[HSE06@PBE] monoclinic InAl5P6 (space group #8), -1% axial strain in the [010] direction: calculated minimum direct band gap = 2.641 eV
[r²SCAN+rVV10, from the Fermi surface] PrPt2B2C (space group I4/mmm): average plasma frequency = 5.12 eV
[r²SCAN with independent particles and HSE06's gap] monoclinic stannous tungstate (space group #15): high-frequency dielectric constant ε∞ in the independent-particle approximation = 5.07, Abbe's number = 14.7, variation of the optical absorption onset with polarisation = 0.32 eV, optical absorption coefficient α at 589 nm = 0.00 per μm
[PBEsol] Li2CuSb (space group F-43m): lowest optical phonon frequency at Γ (imaginary shown as negative) = 130.9 cm-1, Tr(κL)/3 at 300 K = 4.442 W/(m K), orientation-averaged phonon thermal conductivity at 300 K for isotopically pure material = 4.478 W/(m K)
[PBE] orthorhombic Cs3BAs2 (space group #71): calculated min. direct gap = 1.43 eV
[r2SCAN] orthorhombic Zr2Pt2GaSb (space group #26): D_calc = 11.26 g/cm3, ΔE vs. competing phases = 201 meV atom⁻¹, energy of cohesion = 5.63 eV/atom, D(EF) = 0.56 per eV per atom
[PBEsol] cubic barium monoxide (space group #225), in the SrO lattice: calculated electronic band gap = 0.81 eV [experiment: unstrained BaO (rocksalt, Fm-3m): band gap = 4.0 eV]
[HSE06] K2NiF4-type rubidium tetrafluorozincate (space group #139): calculated min. direct gap = 8.05 eV
[PET-MAD-S 1.6 (machine-learned potential)] rhombohedral CaSnN2 (space group #166): lowest optical phonon frequency at Γ (imaginary shown as negative) = 106.0 cm-1
[r2SCAN] CuF2 (space group Pbca): largest altermagnetic band splitting = 0.14 eV, average altermagnetic spin splitting = 0.029 eV, energy gain of the most stable altermagnetic configuration over the lowest non-altermagnetic one = 1.1 meV per magnetic atom
[GW (G₀W₀@PBE)] zinc-blende aluminium arsenide (space group #216), -2.25% biaxial strain parallel to (001): calculated electronic band gap = 1.83 eV [experiment: unstrained AlAs (zincblende, F-43m): band gap = 2.15 eV (300 K, indirect)]
[r²SCAN+rVV10 with independent particles and HSE06's gap] orthorhombic Na2AuSb (space group #63): high-frequency dielectric constant ε∞ in the independent-particle approximation = 14.24, variation of the optical absorption onset with polarisation = 0.61 eV, theoretical maximum solar cell efficiency for a film 500 nm thick = 18.1 %, optical absorption coefficient α at 589 nm = 33.35 per μm
[PBEsol] hexagonal IrRhCu6 (space group #187): elastic constant C33 = 340.7 GPa, elastic constant C44 = 45.09 GPa, νH = 0.410, longitudinal acoustic velocity (polycrystalline average) = 4.677 km/s, isotropic aggregate VS = 1.829 km/s, Debye temperature from elastic wave velocities = 269.2 K
[r2SCAN] YRh2B2 (space group Fddd): magnetic moment per atom = 0.00 μ_B/atom
[r²SCAN+U] monoclinic NiCrO(AsO4) (space group #15): E_form = -1.69 eV/atom
[PBE] orthorhombic TlBi2Cl7 (space group #63): magnetic moment per atom = 0.00 μ_B/atom
[DD-RSH-CAM] alpha-vanadia: calculated lowest direct band-to-band transition energy minus band gap in DD-RSH-CAM = 0.32 eV
[PET-OMat-S (machine-learned potential)] rock-salt SrSe (space group Fm-3m), -1.5% biaxial strain in the (001) plane: atomic volume = 30.5 A^3/atom [experiment: unstrained SrSe (Fm-3m): volume = 30.23 Å³/atom (diffraction)]
[r²SCAN+rVV10] cubic Rh2Sb (space group #225): D_calc = 10.18 g/cm3, ΔE vs. competing phases = 25 meV atom⁻¹, energy of cohesion = 5.13 eV/atom, D(EF) = 0.40 per eV per atom
[r²SCAN+rVV10] monoclinic NaPH2S4 (space group #4): atomic volume = 19.6 A^3/atom
[r2SCAN] monoclinic LiB4AsS3 (space group #6), spin polarisation off: E_form = -0.36 eV/atom
[PBEsol] wurtzite aluminium nitride (space group #186): lowest optical phonon frequency at Γ (imaginary shown as negative) = 235.5 cm-1, Tr(κL)/3 at 300 K = 304.6 W/(m K), κL (⊥ c, 300 K) = 314.8 W/(m K), c-axis phonon thermal conductivity κph at T = 300 K = 284.2 W/(m K), orientation-averaged phonon thermal conductivity at 300 K for isotopically pure material = 305.0 W/(m K) [experiment: thermal conductivity = 285 W/(m K) (295 K), thermal conductivity = 285 W/(m K) (300 K)]
[HSE06@PBE] Cs2PdC2 (space group P-3m1): calculated minimum direct band gap = 2.754 eV
[PBEsol] rhombohedral ordered Sc0.5Al0.5N (space group #160): electron effective mass m* = 1.79 m₀
[r²SCAN+U] tetragonal BaCrSi2O6 (space group #139): atomic volume = 14.2 A^3/atom
[HSE06] SrGa2SnO6 (space group C2/m): calculated electronic band gap = 4.87 eV
[PBEsol] CeAl3 (space group Pm-3m) (remark: doubtful): electronic density of states near the Fermi level (within about 0.2 eV) = 1.640 states/eV per atom, mean Fermi speed = 1.894 10⁵ m/s
[r2SCAN] RbTlO2 (space group R-3m): r2SCAN high-frequency relative permittivity = 4.67
[r²SCAN+rVV10] monoclinic Rb2(IO3)(NO3) (space group #8): atomic volume = 17.0 A^3/atom
[PBE] hexagonal LuHfS2 (space group #194): atomic volume = 18.5 A^3/atom
[r²SCAN+rVV10] TiW2 (space group Fmmm), (100) surface, 7.9 Å film (remark: doubtful: it includes the strain energy of another functional's geometry): surface energy γ = 3.51 J/m²
[GW (G₀W₀@PBE)] tetragonal YGaN2 (space group #115): calculated minimum direct band gap = 2.610 eV